First-principles data

[HSE] bismuth oxysulphide (Bi2O2S) [Pnnm, No. 58]: volume = 17.8 Å³/atom
[GGA-PBEsol] calcium monoaluminate (CaAl2O4) [P2_1/m, No. 11], +0.8% biaxial strain parallel to (001): volume = 10.4 Å³/atom [experiment: unstrained CaAl2O4 (P21/c): volume 12.76 Å³/atom (diffraction)]
[r²SCAN] Au1 Ba2 Pd1 [Fm-3m, No. 225]: volume = 30.2 Å³/atom
[r²SCAN] V2PdN [R3m]: volume = 11.5 Å³/atom
[r2SCAN+rVV10] ordered RbTe0.5S1.5 [P2_1/c, No. 14]: volume = 34.9 Å³/atom
[GGA-PBEsol] ordered PbZr0.5Ti0.5O3 [Pmm2, No. 25], +1.5% biaxial strain parallel to (001): volume = 13.7 Å³/atom
[r2SCAN+rVV10] Bi15 O24 Y1 [Pm, No. 6]: volume = 16.5 Å³/atom
[r²SCAN] Co1 La8 Ni2 [C2/m, No. 12]: volume = 30.9 Å³/atom
[r²SCAN] Sc8FeCu2 [C2/m]: volume = 20.0 Å³/atom
[r²SCAN] weberite-type Sm3TaO7 [C222_1, No. 20]: volume = 14.2 Å³/atom
[r²SCAN] (GdxDy1−x)2O3 (x = 0.75) [Ia-3, No. 206], random substitutional alloy: volume = 15.5 Å³/atom
[GGA-PBEsol] Mg1 O3 Zn2 [P-4m2, No. 115]: volume = 11.8 Å³/atom
[r2SCAN+SOC] V3 Zn1 [P4/mmm, No. 123]: volume = 13.4 Å³/atom
[r2SCAN+rVV10] Br3 P1 S24 [R3m, No. 160]: volume = 26.4 Å³/atom
[SevenNet-0 (machine-learned potential)] ordered Sr0.5Ca0.5AgAs0.5P0.5 [P-3m1, No. 164], +1.5% biaxial strain parallel to (0001): volume = 23.6 Å³/atom
[r2SCAN+rVV10] barium diselenide (BaSe2) [I4_1/amd, No. 141]: volume = 32.9 Å³/atom [experiment: BaSe2 (C2/c): volume 33.10 Å³/atom (diffraction)]